Simulation summary

B1WC run on Cd6S3Se2Te (P-4m2) finished: calculated minimum direct band gap = 1.298 eV
SevenNet-l3i5 (machine-learned potential) run on RuW4MoTa6 (Imm2) finished: formation enthalpy = -0.20 eV/atom
r²SCAN run on Al3LaCaO7 (P2_1) (remark: signs depend on the cell's orientation) finished: lattice-mediated part of the Pockels coefficient r63 = 0.46 pm/V, lattice-mediated part of the Pockels coefficient r52 = 0.44 pm/V, lattice-mediated part of the Pockels coefficient r43 = 0.38 pm/V, lattice-mediated part of the Pockels coefficient r32 = -0.35 pm/V, lattice-mediated part of the Pockels coefficient r41 = 0.12 pm/V, lattice-mediated part of the Pockels coefficient r12 = 0.19 pm/V
r²SCAN run on Rh6MnTi (P4/mmm) finished: bulk modulus B_0 = 234 GPa
r²SCAN+rVV10 run on ThBa2S4 (Pbam) finished: DOS-weighted average of E − E_VBM over occupied S 3p states = -1.17 eV
PBEsol run on Ruddlesden-Popper Ba2SnO4 (I4/mmm) finished: volume per atom = 16.2 Å³ per atom; vs measured: volume 16.17 Å³/atom (diffraction)
r²SCAN run on briartite (FeCu2GeS4), 600 K finished: lattice thermal conductivity (κ_l) along [100] = 4.2 W/mK, lattice thermal conductivity along the b axis = 4.2 W/mK, lattice part of the thermal conductivity along c = 4.0 W/mK
r²SCAN run on InTaP2O12S (Cc), hole self-trapping finished: self-trapping energy = 1.09 eV, level position above the VBM = 2.47 eV, distortion energy E_dist = 1.38 eV